DFT results

[r2SCAN+rVV10] triclinic LiMnH₂F₆ (space group No. 1): largest atomic magnetic moment = 3.16 μ_B, μ_0M_s = 0.00 T, energy by which FM order is favored over the best competing order = -14 meV per magnetic atom
[LDA] gamma-TiAl, external pressure of 6 GPa: atomic volume = 14.6 Å^3/atom
[PET-OMat-S+D3(BJ) (machine-learned potential)] rhombohedral hafnium tin sulfide (HfSn₂S₆) (space group No. 148), two-dimensional structure, 1-layer: cleavage energy E_cl = 0.33 J/m²
[r2SCAN+D3(BJ)] BiSbTe3 (space group P3m1), +4.5% uniaxial strain along [11-20]: strain energy per atom = 10.50 meV/atom, uniaxial normal stress (compression negative) = 2.188 GPa
[HSE06+D3] Cu3Ga3Te2I8 (space group C222): calculated band gap = 2.33 eV
[LDA] cubic Li-Mg-Pb compound Li₂MgPb (space group No. 225): atomic volume = 18.6 Å^3/atom; vs experiment: volume = 19.49 Å³/atom (diffraction)
[HSE06+D3] orthorhombic BaSiOTe₂ (space group No. 19): enthalpy of formation = -1.76 eV/atom
[PBE] tetragonal cobalt nickel palladium nitride (Co₂NiPdN) (space group No. 123): atomic volume = 11.0 Å^3/atom
[VASP (PBEsol)] MoS₂ (dopant: Nb, doping density: 10^20.7/cm³, growth: 1100 °C at anion share 1): log₁₀(p/cm⁻³) = 20.70, decimal logarithm of the solubility in atoms per cubic centimetre = 20.89, μ − μ_sat = -0.151 eV
[HSE06@PBE] wurtzite AlN (space group No. 186), -0.75% axial strain in the [112̄0] direction: calculated band gap = 5.58 eV; vs experiment: unstrained AlN (adamantine, P63mc): band gap = 6.2 eV (300 K)
[PBEsol+DMFT at 600 K with a fixed double counting] MnRhIr (space group P4/mmm), double counting: fixed, kelvin: 600: spectral weight on magnetic ions normalised to the total at the poorer edge of the DMFT energy gap, assigned 0 if there is no gap or a broad band sets it = 0.0 %
[HSE06@PBE] β-AlGaO₃(100), t_film = 5.9 Å: E_vac − E_VBM = 8.55 eV